Calculated properties

[r2SCAN] orthorhombic Ni5Ir3 (space group Cmmm, #65) (remark: metallic, and in good metals electrons carry most of the heat): bulk over shear modulus = 2.16, longitudinal sound speed = 5.28 km/s, transverse sound speed = 2.82 km/s, mean sound speed = 3.15 km/s, Debye temperature = 410 K, minimum lattice thermal conductivity = 1.2 W/(m K)
[r2SCAN] rhombohedral ZnHfF6 (space group R-3, #148): energy above hull = 10 meV/atom, cohesive energy = 5.15 eV/atom, density = 5.13 g/cm³, formation energy with spin-orbit coupling = -3.507 eV/atom
[PBEsol] tetragonal SrPd2ZnAl (space group I-4m2, #119): elastic constant C33 = 114.6 GPa, elastic constant C44 = 30.31 GPa, Poisson's ratio (Hill average) = 0.375, longitudinal speed of sound in a polycrystal = 4.069 km/s, transverse speed of sound in a polycrystal = 1.822 km/s, elastic Debye temperature = 227.3 K
[r2SCAN] triclinic CePt5Sb (space group P-1, #2), 121Sb nuclear gamma resonance (NGR) spectrum: isomer shift against InSb (Sb) = 1.12 mm/s, quadrupole coupling (Sb) = 10.59 mm/s, field gradient Vzz (Sb) = -24.1 ×10²¹ V/m², field gradient's asymmetry (Sb) = 0.04
[r2SCAN] rhombohedral Ga7N3As4 (space group R3m, #160), at 16 GPa: lattice constant a = 3.498 Å, lattice constant c = 61.19 Å, density = 6.374 g/cm³, mean distance to the nearest neighbour = 2.092 Å, shortest distance from N to its first shell of neighbours = 1.892 Å, longest distance from N to its first shell of neighbours = 2.073 Å
[HSE06 + spin-orbit coupling] monoclinic C5H6BiCl4N (space group Cc, #9), free holes: highest power factor over relaxation time (300 K) = 8.2 ×10¹⁰ W/(m K² s), highest power factor over relaxation time (600 K) = 18 ×10¹⁰ W/(m K² s), highest power factor over relaxation time (900 K) = 20 ×10¹⁰ W/(m K² s)
[r2SCAN] orthorhombic VMoCoPt (space group Pmmm, #47): formation energy = -0.2 eV per atom
[r2SCAN] ZnIr2Sn2 (space group P-3m1), on the lattice of MgIr2Sn2: lowest optical phonon at the zone centre (negative if imaginary) = 58.84 cm⁻¹
[N12-SX] tetragonal Ga2Te5 (space group I4/m, #87): calculated band gap = 1.6 eV [measured: Ga2Te5 (I4/m): smallest direct gap 1.36 eV (film, optical absorption corrected for scattering)]
[r2SCAN] rhombohedral ZrCo4Ga3 (space group R-3m, #166): states at the Fermi level = 0.27 per eV per atom
[r2SCAN] ScGaAlN3 (space group P3m1), -1% uniaxial strain along [1-100]: lowest optical phonon at the zone centre (negative if imaginary) = 136.2 cm⁻¹, mean lattice thermal conductivity at 300 K = 11.45 W/(m K), lattice thermal conductivity across the c axis at 300 K = 12.59 W/(m K), lattice thermal conductivity along the c axis at 300 K = 9.184 W/(m K), mean lattice thermal conductivity at 300 K with a single isotope of each element = 11.49 W/(m K)
[r²SCAN+rVV10] monoclinic Ca2CeThP4 (space group P2/m, #10): mean Bader basin volume (Ca) = 14.0 Å³, mean Bader basin volume (Ce) = 19.7 Å³, mean Bader basin volume (Th) = 21.9 Å³, mean Bader basin volume (P) = 32.5 Å³
[HSE06 + spin-orbit coupling] HfGa2 (space group I41/amd): undoped Seebeck coefficient with scattering by density of states (600 K) = 5 μV/K, undoped Seebeck coefficient with scattering by density of states (900 K) = 11 μV/K
[r2SCAN] L21 ScCu2Al: volume = 15 Å³ per atom
[r²SCAN+U] monoclinic Ra2Ni(OH)6 (space group P2_1/c, #14): Curie Weiss temperature = -9.5 K
[r²SCAN+rVV10] stibioclaudetite (SbAsO3): percent change of axes for 1 percent of volume (a) = 0.28, percent change of axes for 1 percent of volume (b) = 0.38, percent change of axes for 1 percent of volume (c) = 0.31
[r²SCAN+U] Ni3Mo2O8(TeO3) (space group C2/m): mean phonon frequency (Ni) = 221 cm-1, mean phonon frequency (Mo) = 289 cm-1, mean phonon frequency (Te) = 187 cm-1, mean phonon frequency (O) = 454 cm-1
[r²SCAN+rVV10] tetragonal AgAlSnSe4 (space group I-4, #82), at 300 K: frequency below which heat is carried (50%) = 24 cm-1, frequency below which heat is carried (90%) = 62 cm-1
[r²SCAN+rVV10] orthorhombic La2Se5 (space group Cmcm, #63): nearest neighbours (Se–Se) = 2.90 Å, nearest neighbours (La–Se) = 3.01 Å
[r²SCAN+rVV10] monoclinic C6H6Cl2CuN4 (space group P2_1, #4): net magnetic moment = 0.0 μB per atom
[r2SCAN] trigonal Li2NpN2 (space group P-3m1, #164): mean electron effective mass = 2.40 electron masses
[r²SCAN+rVV10 with HSE06 band edges] cubic ordered Mg0.25Cd0.75Te (space group P-43m, #215), Te self-interstitial (Te_i): zero phonon line (electron capture at charge +1) = 1.67 eV, relaxation energy (electron capture at charge +1) = 0.21 eV, mean phonon energy (electron capture at charge +1) = 18 meV, lower bound on the Huang Rhys factor (electron capture at charge +1) = 11.4, classical barrier to nonradiative capture (electron capture at charge +1) = 2.53 eV, emission peak if radiative (electron capture at charge +1) = 1.46 eV
[r²SCAN+rVV10] MgIn2Bi2 (space group Cm): reflectance (450 nm) = 64 %, reflectance (550 nm) = 65 %, reflectance (633 nm) = 63 %, reflectance (650 nm) = 63 %
[HSE06] rhombohedral SnS2 (space group R-3m, #166): electronic permittivity = 6.44, refractive index = 2.54, birefringence = 0.491, reflectance below the gap = 0.189, electronic polarisability = 10.7 Å³ per formula unit [measured: SnS2 (CdI2 type, P-3m1): size of the birefringence 0.69 (single crystal, at 690 nm); SnS2 (P-3m1): electronic permittivity 7.6 (in the basal plane, infrared reflectivity), refractive index 2.16 (along c)]
[HSE06] glassy O0.6667Ti0.3333, Rh dopant on a Ti site (Rh_Ti), mean over sites (remark: this method failed its lab check; a learned potential made the glass): transition level above valence band (+1/0) = 1.47 eV, transition level below conduction band (+1/0) = 2.77 eV, transition level above valence band (0/-1) = 1.97 eV, transition level below conduction band (0/-1) = 2.27 eV, transition level above valence band (-1/-2) = 3.14 eV, transition level below conduction band (-1/-2) = 1.10 eV
[HSE06] rhombohedral ZnAs2Cl2 (space group R-3m, #166): calculated band gap = 2.3 eV
[r²SCAN+rVV10] amorphous As26Ge14S60 (remark: a learned potential made the glass; this method failed its lab check; its conductivities tend to be low): Allen-Feldman thermal conductivity (600 K) = 0.198 W/(m K)
[HSE06] monoclinic NpAsS (space group P2_1/m, #11): calculated band gap = 0.0 eV
[r²SCAN+rVV10] rhombohedral KLaTe2 (space group R-3m, #166): shear modulus = 17.2 GPa, Young's modulus = 43.0 GPa, Poisson ratio = 0.25, density = 4.69 g/cm³, hydrostatic bulk modulus = 28.3 GPa, universal anisotropy index = 1.0
[PBEsol] TaZrCN (space group P63mc): lowest optical phonon at the zone centre (negative if imaginary) = 76.84 cm⁻¹, resistivity from phonons at 300 K (in the basal plane) = 21.49 μΩ cm, resistivity from phonons at 300 K (along c) = 62.44 μΩ cm, electron-phonon coupling constant λ = 0.460, electrons' mean free path at 300 K = 7.464 nm
[r2SCAN] tetragonal CoNi5Al2 (space group I4/mmm, #139): density of states within about 0.2 eV of the Fermi level = 0.642 states/eV per atom, spin polarisation near the Fermi level = -68.53 %, largest spin moment on one atom = 1.682 μB
[r²SCAN+rVV10] orthorhombic TlSn3Te4 (space group Cmmm, #65): density = 7.01 g/cm³, energy above competing phases = 15 meV/atom, cohesive energy = 3.13 eV/atom, states at Fermi level = 0.42 per eV per atom